We ran r2SCAN meta-GGA on CrRh3Se4 (P-43m) and found that its distance to the convex hull is 199 meV atom⁻¹, its E_coh is 4.07 eV/atom, its total DOS at the Fermi energy is 0.45 per eV per atom, its band-structure Sommerfeld coefficient γ_band is 8.48 mJ/(mol K²) and its crystal density is 6.42 g/cm^3. We ran r2SCAN meta-GGA on La7Pt2Ag2 (Imm2) and found that its distance to the convex hull is 48 meV atom⁻¹, its E_coh is 4.62 eV/atom, its total DOS at the Fermi energy is 0.92 per eV per atom, its band-structure Sommerfeld coefficient γ_band is 23.8 mJ/(mol K²), its crystal density is 7.70 g/cm^3 and its formation energy per atom including spin-orbit coupling is -0.554 eV/atom. When triclinic iridium ditelluride (IrTe2) (P-1) is calculated with r2SCAN+rVV10, the distance to the convex hull is 32 meV atom⁻¹, the E_coh is 4.51 eV/atom, the total DOS at the Fermi energy is 0.29 per eV per atom, the band-structure Sommerfeld coefficient γ_band is 2.07 mJ/(mol K²), the crystal density is 10.17 g/cm^3 and the formation energy per atom including spin-orbit coupling is -0.298 eV/atom. Experimentally, IrTe2 (C2/m) has a Sommerfeld coefficient of 1.8 mJ/(mol K²) (at low temperatures, from the heat capacity, on a polycrystal). Experimentally, IrTe2 (P-3m1) has a density of 10.3 g/cm³ (X-ray density). When Ca2In5Bi5 (C2/m) is calculated with r2SCAN+rVV10, the distance to the convex hull is 108 meV atom⁻¹, the E_coh is 2.78 eV/atom, the total DOS at the Fermi energy is 0.29 per eV per atom, the band-structure Sommerfeld coefficient γ_band is 8.2 mJ/(mol K²), the crystal density is 7.79 g/cm^3 and the formation energy per atom including spin-orbit coupling is -0.245 eV/atom. We ran r2SCAN meta-GGA on La12RhIr6 (R-3) and found that its distance to the convex hull is 7 meV atom⁻¹, its E_coh is 5.73 eV/atom, its total DOS at the Fermi energy is 0.64 per eV per atom, its band-structure Sommerfeld coefficient γ_band is 28.9 mJ/(mol K²), its crystal density is 8.36 g/cm^3 and its formation energy per atom including spin-orbit coupling is -0.687 eV/atom. We ran r2SCAN meta-GGA on ThMgSi2 (I41/amd) and found that its distance to the convex hull is 0.0 meV atom⁻¹, its E_coh is 4.77 eV/atom, its total DOS at the Fermi energy is 0.60 per eV per atom, its band-structure Sommerfeld coefficient γ_band is 5.68 mJ/(mol K²), its crystal density is 6.28 g/cm^3 and its formation energy per atom including spin-orbit coupling is -0.524 eV/atom. We ran r2SCAN meta-GGA on Ba2Sr2PdAu2 (C2/m) and found that its distance to the convex hull is 58 meV atom⁻¹, its E_coh is 3.27 eV/atom, its total DOS at the Fermi energy is 0.60 per eV per atom, its band-structure Sommerfeld coefficient γ_band is 9.94 mJ/(mol K²), its crystal density is 6.18 g/cm^3 and its formation energy per atom including spin-orbit coupling is -0.607 eV/atom. When PdAgAu14 (Amm2) is calculated with r2SCAN meta-GGA, the distance to the convex hull is 11 meV atom⁻¹, the E_coh is 3.46 eV/atom, the total DOS at the Fermi energy is 0.37 per eV per atom, the band-structure Sommerfeld coefficient γ_band is 14.1 mJ/(mol K²), the crystal density is 17.77 g/cm^3 and the formation energy per atom including spin-orbit coupling is -0.029 eV/atom. We ran r2SCAN meta-GGA on La10Sn3P3 (P-62m) and found that its distance to the convex hull is 123 meV atom⁻¹, its E_coh is 4.69 eV/atom, its total DOS at the Fermi energy is 0.78 per eV per atom, its band-structure Sommerfeld coefficient γ_band is 29.4 mJ/(mol K²), its crystal density is 6.18 g/cm^3 and its formation energy per atom including spin-orbit coupling is -0.990 eV/atom. When LaMg5 (Cmmm) is calculated with r2SCAN meta-GGA, the distance to the convex hull is 81 meV atom⁻¹, the E_coh is 2.12 eV/atom, the total DOS at the Fermi energy is 0.62 per eV per atom, the band-structure Sommerfeld coefficient γ_band is 8.70 mJ/(mol K²) and the crystal density is 2.79 g/cm^3. When Pt3Ga7 (Im-3m) is calculated with r2SCAN meta-GGA, the distance to the convex hull is 9 meV atom⁻¹, the E_coh is 4.25 eV/atom, the total DOS at the Fermi energy is 0.23 per eV per atom, the band-structure Sommerfeld coefficient γ_band is 5.5 mJ/(mol K²), the crystal density is 10.47 g/cm^3 and the formation energy per atom including spin-orbit coupling is -0.546 eV/atom. We ran r2SCAN meta-GGA on La5Pd2Ge5 (C2/m) and found that its distance to the convex hull is 83 meV atom⁻¹, its E_coh is 4.85 eV/atom, its total DOS at the Fermi energy is 0.51 per eV per atom, its band-structure Sommerfeld coefficient γ_band is 14.5 mJ/(mol K²) and its crystal density is 6.93 g/cm^3.